rev-vdW-DF2 run on tetragonal BiOBr finished: volume = 21.2 Å³ per atom; vs measured: volume = 20.64 Å³/atom (diffraction)